Cs₃F₆Tb(110) (Fm-3m), outermost layer 2 F, subsurface Cs₃TbF₂ / r²SCAN (remark: 4f levels left out) / filled surface states above valence top 0.14 eV / empty surface states below conduction bottom 0.23 eV / tensile surface stress averaged over directions 0.2 N/m
carborundum (P3m1), B_C center, 1b site (1/3, 2/3, 0.35), under the growth conditions most favorable for the defect / r²SCAN with HSE06 band edges (remark: further charges may be stable) / formation energy with Fermi level in mid gap 1.60 eV
AgF₅V (C2/c) / r²SCAN+U / gap slope with pressure 78.8 meV/GPa / calculated gap slope with log volume -1.17 eV / calculated least direct gap slope with log volume -1.32 eV / log moment slope with log volume -0.13 / hydrostatic bulk modulus 14.8 GPa
SrPt3Au9 (C2/m) / r²SCAN / states at Fermi level with spin-orbit coupling 0.37 per eV per atom
NbFe8Al3 (P3m1) / r²SCAN + spin-orbit coupling / orbital moments (spins along c, Nb) -0.022 μB / orbital moments (spins along a, Nb) -0.019 μB
CuGe₄Zr₂ (Cmcm) / r²SCAN / states at the Fermi level per eV per atom of its element (Zr 4d) 0.49 / states at the Fermi level per eV per atom of its element (Cu 3d) 0.11 / states at the Fermi level per eV per atom of its element (Ge 4s) 0.015 / states at the Fermi level per eV per atom of its element (Ge 4p) 0.17
BaCaMgPSb (Cmc2₁) / r²SCAN and r²SCAN+rVV10 / electronic permittivity 8.25 / ionic permittivity 7.10 / refractive index 2.87 / birefringence 0.031 / reflectance below the gap 0.234 / electronic polarisability 25.4 Å³ per formula unit
cubic dimagnesium silicide, 3 GPa / GGA-PBEsol / lowest optical phonon at the zone centre (negative if imaginary) 277.9 cm⁻¹
H₄Li₃Rh (Cmcm), at a temperature of 300 K / r²SCAN / cubic forces at classical thermal displacements percent of harmonic 23 / four phonon percent of heat carrying phonons scattering 18
SmSnZn (P6₃/mmc) / r²SCAN / unscreened plasma energy of free electrons 2.22 eV / least unscreened plasma energy over polarisations 1.52 eV / lowest plasmon 13.49 eV / sunlight absorbed by an opaque piece 48 % / daylight through a 10 nm film 24 % / width of hyperbolic range 0.04 eV
BaPd2Ga (P63/mmc), (10-10) surface, 7.6 Å film / HSEsol / work function 3.08 eV
Li4GdOsO6 (C2) / r²SCAN / electron density of states mass 8.9 m_e / effective density of conduction states at 300 K 6.7e+20 per cm³ / distance to the next conduction band of its spin 0.12 eV / hole mass 18 m_e / hole density of states mass 25 m_e / effective density of valence states at 300 K 3.1e+21 per cm³
Cu3Au-type TiZn₃ / r²SCAN / volume 14.6 Å³ per atom [lab value: volume 15.20 Å³/atom (diffraction)]
CrF₆Li₂Sn (P1) / r²SCAN+U / mean electron effective mass 2.70 electron masses
CrFe₄Ga (Imma) / r²SCAN / formation energy 0.04 eV per atom
CuMo₃O₁₀·H₂O (Pnma) / r²SCAN / energy above hull 35 meV/atom / cohesive energy 5.04 eV/atom / density 4.22 g/cm³